Calculated properties

Within PBE force theorem, Monte Carlo, MnRhGe [Ima2] (transition: Curie) is found to have a T$_{C}$ (magnetic force theorem) of 567 K. When MnRhGe (C22 type, P-62m) is measured, the Curie temperature is 636 K.
Within PBE force theorem, Monte Carlo, Co$_{6}$IrPd [Fm-3m] (transition: Curie) is found to have a T$_{C}$ (magnetic force theorem) of 1034 K.
Within PBE force theorem, Monte Carlo, MnAu$_{2}$ [I4/mmm] (transition: Curie) is found to have a T$_{C}$ (magnetic force theorem) of 724 K.
MnCoP [Pnma] (transition: Curie) was studied in PBE force theorem, Monte Carlo, where its T$_{C}$ (magnetic force theorem) equals 843 K. In the lab, it shows a Curie temperature of 578 K (from magnetisation against temperature, on a polycrystal).
HfFe5 [F-43m] (transition: Curie) was studied in PBE force theorem, Monte Carlo, where its T$_{C}$ (magnetic force theorem) equals 1389 K.
Fe$_{7}$P [Im-3m] (transition: Curie) was studied in PBE force theorem, Monte Carlo, where its T$_{C}$ (magnetic force theorem) equals 1018 K.